First-principles data

## HgNi2S3 [P-3m1]
r2SCAN meta-GGA results
unscreened plasma energy of the conduction electrons: 2.42 eV
lowest of the three principal unscreened plasma energies: 2.17 eV
first (lowest) plasmon energy: 19.32 eV
solar absorptance α$_s$ (opaque): 50 %
luminous transmittance T$_{lum}$ for a 10 nm thin film: 26 %
bandwidth of hyperbolic dispersion: 0.00 eV

## BaGeN$_2$ [Cmce], at 600 kelvin
r2SCAN meta-GGA results
v$_{median}$ of heat carriers along the axis of smallest κ: 1.8 km s⁻¹
median τ of heat-carrying phonons along the direction of lowest κ: 4.0 ps

## Eu$_6$TaO$_{12}$ [R$\bar{3}$]
HSE06 hybrid DFT results
computed band gap in one spin channel: 6.23 eV

## Ce$_2$TiWN$_6$ [P2$_1$/c]
r2SCAN meta-GGA results
nearest-neighbour W–N distance: 2.00 Å
nearest-neighbour Ti–N distance: 2.04 Å
nearest-neighbour Ce–N distance: 2.32 Å

## Mn$_2$VO$_4$(OH) [Pnma]
r2SCAN+U results
net magnetic moment μ: 0.00 μ_B/atom

## LiTiSi$_2$O$_6$ [C2/c]
r2SCAN+U results
absolute value of eQV_zz/h at the titanium nucleus: 49.5 MHz
highest Ti NQR frequency: 10.5 MHz
V$_{zz}$(Si): -2.44 ×10²¹ V/m²
(V$_{xx}$ − V$_{yy}$)/V$_{zz}$ at the Si site: 0.45

## PdIBr [P2$_1$/c]
r2SCAN+rVV10 results
V$_{zz}$(I): -66.3 ×10²¹ V/m²
(V$_{xx}$ − V$_{yy}$)/V$_{zz}$ at the I site: 0.45
absolute value of eQV_zz/h at the iodine nucleus: 1104 MHz
highest I NQR frequency: 319 MHz
V$_{zz}$(Br): -36.0 ×10²¹ V/m²
(V$_{xx}$ − V$_{yy}$)/V$_{zz}$ at the Br site: 0.25

## zircon-type TmPO$_4$
revPBE results
atomic volume: 12.1 Å³/atom
expt.: volume 11.62 Å³/atom (diffraction)

## Mg3BeAl8O16 [P63mc]
r2SCAN meta-GGA results
largest component of the Pockels tensor: 0.11 pm/V
largest electro-optic n³r normalised to the permittivity along the field: 0.07 pm/V

## Ca$_3$PdAl$_3$Ge$_2$ [P$\bar{6}$2m]
HLE17 results
remark: doubtful
density of states within about 0.2 eV of the Fermi energy: 0.416 states/eV per atom

## CuNi2SbO6 [P1]
r2SCAN+U results
Curie-Weiss temperature θ$_{CW}$: 217 K

## SiTe [R$\bar{3}$m]
r2SCAN+rVV10 results
computed monolayer band gap: 2.08 eV
computed lowest single-layer direct bandgap: 2.26 eV

## interface of Ga$_{0.875}$Al$_{0.125}$N with Ga$_{0.375}$Al$_{0.625}$N grown on GaN(0001)
HSE06 + spin-orbit coupling results
remark: this method failed a lab check: barrier for holes
valence band offset ΔE$_v$ (positive if lower in the second layer): 0.250 eV

## ordered Mg$_{0.75}$Zn$_{0.25}$O [I4/mmm]
r2SCAN+U, scaled to measurement results
E$_{em}$(Mn²⁺) from r²SCAN+U: 1.67 eV

## MgCo$_2$Mn$_4$O$_{12}$ [C2]
r2SCAN+U+rVV10 results
m$_h$* (∥ a): 3.1 m_0
effective hole mass parallel to b: 3.2 m_0

## Rb3Cu2Cl7 [Ccce]
HSE06 hybrid DFT results
computed band gap: 2.42 eV

## Bi$_2$MgF$_{12}$ [P$\bar{1}$]
r2SCAN+rVV10 results
linear pressure coefficient of E$_g$: -33.2 meV/GPa
computed V(dE_g/dV): 0.90 eV
computed hydrostatic deformation potential of the lowest direct gap (dE/d ln V): 0.90 eV
hydrostatic bulk modulus: 27.0 GPa

## Fr$_2$AgSbCl$_6$ [Fm$\bar{3}$m]
r2SCAN+rVV10 results
effective mass of electrons: 0.37 m_0

## CaF [P4/nmm]
r2SCAN+rVV10 results
Ca 3d PDOS at E$_F$ (states/eV/Ca atom): 0.34
F 2p PDOS at E$_F$ (states/eV/F atom): 0.008

## Ir$_5$In$_7$ [I4mm]
r2SCAN meta-GGA results
Ir 5d PDOS at E$_F$ (states/eV/Ir atom): 0.87
In 5s PDOS at E$_F$ (states/eV/In atom): 0.074
In 5p PDOS at E$_F$ (states/eV/In atom): 0.32

## RbCdInBr$_6$ [P312]
DFT-LDA results
computed band gap: 2.47 eV

## MgCoBO4 [Pnma], N on O's site, site 4c at 0.42 0.25 0.25
r2SCAN with HSE06 band edges results
zero-phonon line energy E$_{ZPL}$ for capture of a hole by the defect with charge -1: 2.88 eV
Franck–Condon relaxation energy on hole trapping by the -1 charge state: 0.57 eV
average phonon energy ⟨ħω⟩ for hole trapping at a defect of charge -1: 88 meV
S (Huang–Rhys, lower bound) for h⁺ capture at q = -1: 6.5
crossing-point barrier for nonradiative multiphonon hole capture by the center in charge state -1: 2.32 eV
PL band maximum ħω_max for radiative capture of a VBM hole in charge state -1: 2.30 eV

## amorphous InGaZnO4, Al on In's site, mean over sites
HSE06 hybrid DFT results
remark: this method failed its lab check; a learned potential made the glass; the carrier often lies away from the defect
charge-state transition level (0/1+) referenced to the VBM: 0.58 eV
charge-state transition level (0/1+) under the CBM: 2.11 eV

## NbW5Mo4 [P4/mmm]
r2SCAN meta-GGA results
V$_{zz}$(Nb): 2.15 ×10²¹ V/m²
(V$_{xx}$ − V$_{yy}$)/V$_{zz}$ at the Nb site: 0.00
absolute value of eQV_zz/h at the niobium nucleus: 16.7 MHz
highest Nb NQR frequency: 2.78 MHz